Y$_4$RuCd (F$\bar{4}$3m, cubic) by DFT-r2SCAN -> bulk modulus B$_0$ 61 GPa
ScZr$_2$Mg (I$\bar{4}$m2, tetragonal) by DFT-PBEsol -> lowest optical phonon frequency at Γ (imaginary shown as negative) 92.36 cm-1, basal-plane resistivity due to electron-phonon scattering at 300 K 62.23 micro-ohm cm, c-axis resistivity due to electron-phonon scattering at 300 K 95.73 micro-ohm cm, λ$_{ep}$ 0.601, electronic mean free path ℓ at 300 K 2.091 nm
double perovskite Ba$_2$YSbO$_6$ by r2SCAN with spin–orbit coupling -> valence-band Δ$_{SO}$ 0.018 eV, spin-splitting energy ΔE (VB) 0.00 meV, coefficient α of the SOC-induced valence-band spin splitting 0.00 eV Å, conduction band spin-splitting energy 0.00 meV, conduction-band spin-splitting constant α 0.00 eV Å
Sc$_2$ZrCo (P4/mmm, tetragonal) by DFT-r2SCAN -> 3d-projected electron count per Sc site in the occupied bands 1.9, band center ε_3d − E$_F$ of occupied Sc states -1.49 eV, 4d-projected electron count per Zr site in the occupied bands 3.2, band center ε_4d − E$_F$ of occupied Zr states -1.02 eV, 3d-projected electron count per Co site in the occupied bands 7.9, band center ε_3d − E$_F$ of occupied Co states -1.95 eV
HfPdRuCu (P4/mmm), 1 + 1 superlattice by r2SCAN+rVV10 -> calculated bandgap energy 0.00 eV
Sc2AlN (P63/mmc) by optB86b-vdW -> average volume per atom 16.0 A^3/atom
Ta2W4Mo (R-3m), +1.2% uniaxial strain along [0001] by DFT-PBEsol -> density of states within about 0.2 eV of the Fermi energy 0.386 states/eV per atom, strain energy 2.036 meV per atom, uniaxial stress (+ tensile, − compressive) 3.232 GPa
Sb$_5$Se$_8$ (F$\bar{4}$3m, cubic) by r2SCAN+rVV10 -> reflectance at 450 nm 38 %, reflectance at 550 nm 38 %, reflectance at 633 nm 36 %, reflectance at 650 nm 37 %
Fe$_9$CoPt$_2$ (C2/m, monoclinic), +3% biaxial strain in the (001) plane by DFT-PBEsol -> a-axis lattice constant 8.430 Å, b lattice parameter 5.937 Å, c lattice constant 6.340 Å, volumetric mass density 10.56 g/cm3, avg. NN distance r$_{NN}$ 2.449 Å, shortest bond length from Fe to its first coordination sphere 2.396 Å
Cs2NiH4 (I4/mmm), (100) surface, 15.2 Å film by MACE-MPA-0 (machine-learned potential) -> surface energy γ 0.26 J/m^2
Hf$_2$ZrNi$_2$Rh$_2$As$_4$ (Pm, monoclinic) by DFT-r2SCAN -> elastic stiffness C44 74.5 GPa, elastic stiffness C55 59.8 GPa, elastic stiffness C66 74.8 GPa, elastic stiffness C15 -13.2 GPa, elastic stiffness C25 1.4 GPa, elastic stiffness C35 -16.9 GPa
Mg$_3$PdZn$_2$ (P4/mmm, tetragonal) by DFT-r2SCAN -> Fermi-level DOS projected onto Pd 4d orbitals (per eV per Pd atom) 0.11, Fermi-level DOS projected onto Zn 3d orbitals (per eV per Zn atom) 0.004
K$_4$CuP$_2$ (R$\bar{3}$m, rhombohedral) by DFT-PBEsol -> average volume per atom 32.4 A^3/atom
Ag$_2$In (P4$_2$/mnm, tetragonal) by DFT-r2SCAN -> magnetic moment per atom 0.00 μ_B/atom
diamond cubic Si (Fd-3m), C on Si's site next to interstitial Co by DFT-r2SCAN -> E$_{bind}$ (energy cost of separating the pair) for ($\mathrm{C_{Si}}$–$\mathrm{Co_{i}}$)$^{•}$ formed from $\mathrm{C_{Si}}^{×}$ + $\mathrm{Co_{i}}^{•}$ -0.17 eV, E$_{bind}$ (energy cost of separating the pair) for ($\mathrm{C_{Si}}$–$\mathrm{Co_{i}}$)$^{×}$ formed from $\mathrm{C_{Si}}^{×}$ + $\mathrm{Co_{i}}^{×}$ 0.40 eV
SiGe (Fmmm), at 1 GPa by PET-OMAD-S (machine-learned potential) (remark: without LO-TO splitting) -> highest optical phonon frequency at Γ 492 cm-1; vs measured: Si0.5Ge0.5 (diamond-type random alloy, Fd-3m): highest zone-centre phonon = 490 cm⁻¹ (film, 300 K, Raman scattering)
TiRhAs (F$\bar{4}$3m, cubic) by PBEsol+DMFT -> long-time d-shell moment in the paramagnet (maximum over sites) 0.006 μB, maximum instantaneous local moment of a d shell 1.556 μB
crystalline Zr$_3$TiC$_4$–a-ZrO$_2$ interface by r2SCAN with HSE06 band edges (remark: a learned potential made the glass; doubtful) -> Schottky barrier height for holes 3.36 eV
P-4m2 HgCdTe2(112) [zincblende (110)] on P-3m1 HfS2(0001) by r2SCAN+rVV10 -> separation work 0.195 J/m^2, closest atomic contact across the interface 3.60 Å, dipole potential step across the interface -0.168 eV
trirutile cobalt tantalate by HSE06, on the structure from r2SCAN+U -> electronic dielectric constant 4.81
TlScW$_2$O$_8$ (C2/c, monoclinic) by DFT-r2SCAN -> 6s-projected electron count per Tl site in the occupied bands 1.9, thallium 6s band centre (filled states only, valence band top at zero) -1.96 eV, 6p-projected electron count per Tl site in the occupied bands 0.5, thallium 6p band centre (filled states only, valence band top at zero) -3.53 eV, 3d-projected electron count per Sc site in the occupied bands 1.1, scandium 3d band centre (filled states only, valence band top at zero) -3.45 eV
Rb2CuPd2S4 (Pm) by r2SCAN+rVV10 -> average volume per atom 23.8 A^3/atom
SnS2 (R-3m) by r2SCAN+rVV10 -> average volume per atom 23.3 A^3/atom
Ti$_3$Rh (Immm, orthorhombic) by DFT-r2SCAN -> ε′(633 nm) -6.4, imaginary part of the dielectric function at 633 nm 27